Simulation summary

Within at 0 K, the Pockels tensor, Cs3AgAuI5 (Pnma) is found to have a largest clamped electro-optic coefficient of 0.00 pm/V, a max. n³r^S/ε (ε parallel to the field) of 0.00 pm/V and a n³r^S in the optimum orientation of 0.0 pm/V.
Within DFT (PBEsol), Ti2CGe MAX phase (P63/mmc) (+1% biaxial strain in the (0001) plane) is found to have an εzz (z normal to the (0001) plane) of -0.655 %.
Sr3CaSb2O (Immm) was studied in DFT (r2SCAN), where its cell volume per atom equals 29.2 Å^3/atom.
Within DFT (r2SCAN), LiCoSe2 (P-3m1) is found to have a ρ of 5.60 g/cm³, an energy relative to the most stable decomposition products of 17 meV per atom and a cohesive energy of 3.57 eV per atom.
Within DFT (PBE), NaCl-type sodium iodide is found to have a conduction-band effective mass of 0.27 m₀.
Within PET-OMat-S (machine-learned potential), Sb2AlP3 (I-4m2) is found to have a lowest zone-center optical phonon frequency (negative if imaginary) of 21.29 cm^-1.
ruthenium oxide (RuO2) (P21/m) (non-spin-polarized) was studied in r²SCAN+rVV10, where its ρ equals 6.66 g/cm³, its cohesive energy equals 5.14 eV per atom and its density of states at the Fermi level equals 0.012 per eV per atom. As measured, RuO2 (P42/mnm) has a cohesive energy of 5.02 eV per atom (heats of formation). As measured, RuO2 (tetragonal, P42/mnm) has a density of 6970 kg/m³ (298 K).
Within GLLB-SC, cubic calcium difluoride is found to have a harmonic average of the effective mass of holes over crystal directions of 2.504 m₀.
Within anisotropic Eliashberg theory in PBEsol, NaSrAu4 (Imm2) is found to have a superconducting transition temperature from anisotropic Eliashberg theory of 0.0 K.
B1 calcia was studied in PET-MAD-S 1.6 (machine-learned potential), where its cell volume per atom equals 13.8 Å^3/atom. In experiments on CaO (Fm-3m), the volume is 13.95 Å³/atom (298 K, diffraction).
Within DFT (PBEsol), delafossite CuScO2 (R-3m) is found to have a VRH shear modulus G of 47.09 GPa, a Young's modulus (Voigt–Reuss–Hill average) of 127.8 GPa, an elastic stiffness c11 of 218.7 GPa, an elastic stiffness c12 of 72.17 GPa and an elastic stiffness c13 of 109.9 GPa.
Within DFT (r2SCAN), hcp Pb (P63/mmc) is found to have a mean density of states in a window of roughly ±0.2 eV centred on EF of 0.542 states/eV per atom and an average Fermi velocity of 10.64 10⁵ m/s.
Y3InH4 (P4/mmm) was studied in DFT (r2SCAN), where its enthalpy of formation equals -0.78 eV per atom.
rutile germanium oxide was studied in an optimally tuned hybrid (PBE-based), where its tuned SR EXX fraction equals 26.8 % and its spread of the Wannier function used for tuning equals 0.77 Å².
MgB2O4 (I-4) was studied in r²SCAN+U, where its ρ equals 3.16 g/cm³.
Within PW91, CoAgZn2 (P4/mmm) ((001) in-plane biaxial strain of +0.5%) is found to have a lowest zone-center optical phonon frequency (negative if imaginary) of 99.21 cm^-1.
Mg2GeSe4 (I-4) was studied in HSE06+D3, where its calculated E_gap equals 2.71 eV. Experimentally, Mg2GeSe4 (orthorhombic, Pnma) has a band gap of 2.02 eV (single crystal).
eta-Ta2N3 (Pnma) was studied in DFT (r2SCAN), where its cell volume per atom equals 9.9 Å^3/atom.
WRuB (Pmma) was studied in DFT (r2SCAN), where its ρ equals 14.17 g/cm³, its cohesive energy equals 7.05 eV per atom and its density of states at the Fermi level equals 0.53 per eV per atom.
Within r²SCAN+rVV10, KSnTaS5 (P1) is found to have an enthalpy of formation of -0.96 eV per atom.
Within DFT (r2SCAN), HgPSeS2 (P-1) is found to have a conduction-band effective mass of 0.42 m₀.
RaBaPt (R3m) was studied in PBEsol with the coupling to phonons, where its electronic specific heat coefficient γ equals 3.09 mJ/(mol K²).
Within DFT (PBEsol), a neutral Pt-site vacancy in L11 PtCu (R-3m) (32-atom supercell, Cu-rich conditions) is found to have a formation energy of 1.73 eV.
Cs3Ag3P2 (R-3m) was studied in hybrid DFT (HSE06), where its calculated E_gap equals 2.11 eV.
LaTi2Be9 (R-3m) was studied in DFT (PBE), where its ρ equals 3.68 g/cm³, its energy relative to the most stable decomposition products equals 149 meV per atom, its cohesive energy equals 4.07 eV per atom and its density of states at the Fermi level equals 0.49 per eV per atom.
Within DFT (PBE), Ta5RuB4 (Pmmn) is found to have a ρ of 14.16 g/cm³, a cohesive energy of 7.94 eV per atom and a density of states at the Fermi level of 0.47 per eV per atom.
Within DFT (r2SCAN), WS2: monolayer WS2 with 1 S and 3 H added, structure f57de7 is found to have an energy relative to the initial configuration of -2.05 eV.
CaNi2Pt (R-3m) was studied in DFT (PBE), where its highest magnetic moment on any atom equals 0.39 μB, its saturation magnetisation μ_0M_s equals 0.14 T, its absolute spin polarisation at the Fermi level equals 19 % and its energy by which FM order is favored over the best competing order equals 0.0 meV per magnetic atom.
Within MACE-MPA-0 (machine-learned potential), neutral O in an interstitial position in ScInN2 (P3m1) (vs. pure elements, 36 atoms/cell) is found to have a formation energy of 0.13 eV.
A sheet of Sn2SeS3 (P-3m1) (2 layers) was studied in r²SCAN+D3(BJ), where its cleaving energy equals 0.31 J/m².
Within PBE+U, a neutral Si-site vacancy (site 1 of 2) in InSi2VO8 (I-4m2) (supercell of 36 atoms) is found to have a net magnetic moment of the simulation cell (spin only) of 4 μB and a maximum local spin moment of 1.158 μB.
SrAg2 (P6/mmm) was studied in DFT (r2SCAN), where its ρ equals 6.30 g/cm³, its energy relative to the most stable decomposition products equals 15 meV per atom, its cohesive energy equals 2.78 eV per atom and its density of states at the Fermi level equals 0.37 per eV per atom.